Q: What does GFN1-xTB (tight binding) give for boron nitride in P-6m2, #187 (-1.5% biaxial strain parallel to (0001))?
A: The volume is 9.0 Å³/atom.
When unstrained BN (F-43m) is measured, the volume is 5.91 Å³/atom (diffraction).